Calculated properties

Ni3Pd12Zn (P4/mmm) was studied in r²SCAN with spin–orbit coupling, where its spin magnetisation equals 0.33 T.
Measurements on Co2TiSn (Fm-3m) find a saturation moment per atom of 0.48 μB. Within r²SCAN with spin–orbit coupling, Co2TiSn (P63/mmc) is found to have a spin magnetisation of 0.40 T.